We ran r2SCAN on YZn5 intermetallic [P6/mmm] and found that its mean atomic volume is 17 Å^3/atom. As measured, it has a volume of 17.00 Å³/atom (diffraction).
When Li2IBr [Pmc21] is calculated with r²SCAN+rVV10, the mean atomic volume is 28 Å^3/atom.
We ran EAM (force field) on Ag [Fm-3m] (at 6 GPa) and found that its mean atomic volume is 16 Å^3/atom. Experimentally, Ag (Fm-3m) at ambient pressure has a volume of 17.05 Å³/atom (293 K, diffraction).
When TaCrSi [Pnma] is calculated with r2SCAN, the mean atomic volume is 14 Å^3/atom.
When Ag2CO3 [C2/c] is calculated with PBE+D3, the mean atomic volume is 13 Å^3/atom. When Ag2CO3 (P21/m) is measured, the volume is 12.57 Å³/atom (diffraction).
When ScAlMoO6 [P312] is calculated with r²SCAN+U, the mean atomic volume is 11 Å^3/atom.
We ran r2SCAN on LiBi2SbO6 [P21/c] and found that its mean atomic volume is 13 Å^3/atom.
We ran PBE0 on the beryllium thorium fluoride Be2ThF8 [I-4] and found that its mean atomic volume is 12 Å^3/atom.
We ran PBEsol on the calcium rhenium nitride Ca3Re2N6 [I4/mmm] and found that its mean atomic volume is 13 Å^3/atom.
When SrRh2Cu3 intermetallic [P6/mmm] is calculated with r2SCAN, the mean atomic volume is 16 Å^3/atom.
We ran r2SCAN on the barium osmium arsenide BaOs4As12 [Im-3] and found that its mean atomic volume is 19 Å^3/atom.
When AlB2-type VB2 [P6/mmm] (pressure: 15 GPa) is calculated with PBE, the mean atomic volume is 7 Å^3/atom. As measured, VB2 (P6/mmm) at ambient pressure has a volume of 7.82 Å³/atom (diffraction).
When YNi3B [Imma] is calculated with r2SCAN, the mean atomic volume is 13 Å^3/atom.
When RbTiF4 [Cmcm] is calculated with r2SCAN, the mean atomic volume is 17 Å^3/atom.
We ran r2SCAN on the yttrium copper arsenide YCuAs2 [P4/nmm] and found that its mean atomic volume is 19 Å^3/atom. When it is measured, the volume is 18.67 Å³/atom (293 K, diffraction).
We ran PBEsol on AlIn2N3 [Cmc21] and found that its mean atomic volume is 14 Å^3/atom.
When simple cubic As is calculated with r2SCAN, the mean atomic volume is 20 Å^3/atom. Experimentally, As (R-3m) has a volume of 21.33 Å³/atom (78 K, diffraction).
We ran r2SCAN on Cs2NaCmCl6 [Fm-3m] and found that its mean atomic volume is 32 Å^3/atom.
We ran r2SCAN on the manganese iron beryllium silicide Mn4Fe2BeSi2 [Amm2] and found that its mean atomic volume is 12 Å^3/atom.
When famatinite Cu3SbS4 [I-42m] is calculated with revPBE, the mean atomic volume is 21 Å^3/atom. In the lab, it shows a volume of 19.55 Å³/atom (diffraction).
We ran r²SCANh on NaLiGeF6 [R3] and found that its mean atomic volume is 12 Å^3/atom.
We ran PBE on the zinc indium sulfide ZnIn2S4 [R-3m] and found that its mean atomic volume is 23 Å^3/atom. Experiment gives ZnIn2S4 (R3m) a volume of 22.65 Å³/atom (diffraction).
When MgHg(SeO3)2 [P21/c] is calculated with r2SCAN, the mean atomic volume is 14 Å^3/atom.
We ran PBE on the cesium iodide CsI3 [Pnma] and found that its mean atomic volume is 54 Å^3/atom. Measurements on it find a volume of 47.45 Å³/atom (diffraction).
When the thallium gallium titanium sulfide TlGaTi2S6 [Pmm2] is calculated with LDA, the mean atomic volume is 22 Å^3/atom.
When Zr3V intermetallic [Fm-3m] is calculated with PBEsol, the mean atomic volume is 20 Å^3/atom.
We ran WC on Ga3P2Sb [I-4m2] and found that its mean atomic volume is 23 Å^3/atom.
We ran r2SCAN on L12 Fe3Ga [Pm-3m] and found that its mean atomic volume is 12 Å^3/atom. When Fe3Ga (Pm-3m) is measured, the volume is 12.45 Å³/atom (diffraction).
We ran WC on WMoCSi [P3m1] and found that its mean atomic volume is 12 Å^3/atom.
When β-Sn [I41/amd] is calculated with PW91, the mean atomic volume is 29 Å^3/atom. As measured, Sn (I41/amd) has a volume of 27.06 Å³/atom (298 K, diffraction).
We ran r²SCAN+rVV10 on the cesium oxide Cs2O [Pbcn] and found that its mean atomic volume is 30 Å^3/atom. When Cs2O (R-3m) is measured, the volume is 33.10 Å³/atom (diffraction).
When EuZnSbF [P4/nmm] is calculated with r²SCAN+rVV10, the mean atomic volume is 21 Å^3/atom.